Simulation summary

intermetallic CoInRu₄ (space group #6), cell parameters taken from CoInNi₄ by r2SCAN → theoretical bandgap 0.00 eV
VNbO5 (space group P4/nmm), +1.5% uniaxial strain along [100], other dimensions held by vdW-DF3-opt1 → theoretical bandgap 1.33 eV
C12H14BrNO2 (space group P21) by HSE06 → theoretical bandgap 3.97 eV
ScPdSb (space group P63mc) by HSE06 → theoretical bandgap 0.00 eV [measured: ScPdSb (F-43m): band gap = 0.23 eV]